Within r2SCAN+rVV10, BaGeP$_2$ (C2/c) is found to have a theoretical least direct gap of 1.03 eV.
Tb$_3$O$_2$(SeO$_3$)$_2$Cl (Pnma) was studied in HSE06 (remark: 4f levels left out), where its theoretical least direct gap equals 5.62 eV.
BN (F$\bar{4}$3m) was studied in r2SCANh, where its theoretical least direct gap equals 10.50 eV, its density equals 3.53 g/cm³ and its energy above competing phases equals 51 meV/atom. Experiment gives BN (F-43m) a density of 3.45 g/cm³ (zincblende, experimental, not X-ray). Experiment gives BN (hexagonal layered, P63/mmc) a smallest direct gap of 6.36 eV (film, 300 K, photocurrent excitation spectroscopy).
aluminum chromium oxide (AlCrO$_3$) (C2/c) was studied in HSE06, where its theoretical least direct gap equals 4.86 eV, its density equals 4.22 g/cm³ and its energy above competing phases equals 26 meV/atom.
Within G0W0 from r2SCAN, K3SmAs2S8 (C2/c) (on the r2SCAN+rVV10 structure) (remark: 4f levels left out) is found to have a theoretical least direct gap of 3.71 eV. As measured, it has a band gap of 2.2 eV (UV/vis/NIR spectroscopy).
Within HSE06, CuGeO$_3$ (R$\bar{3}$) is found to have a theoretical least direct gap of 4.31 eV. As measured, it has a band gap of 3.47 eV (dehydrated dioptase type, powder, 300 K, UV-VIS reflectance).
C$_6$H$_9$ClN$_2$O$_6$S (P2$_1$) was studied in HSE06, where its theoretical least direct gap equals 5.17 eV and its theoretical band gap with spin-orbit coupling equals 5.08 eV.
Within HSE06, RbAlS3 (Cc) is found to have a theoretical least direct gap of 3.69 eV, a theoretical band gap with spin-orbit coupling of 3.59 eV, a density of 2.40 g/cm³ and an energy above competing phases of 33 meV/atom.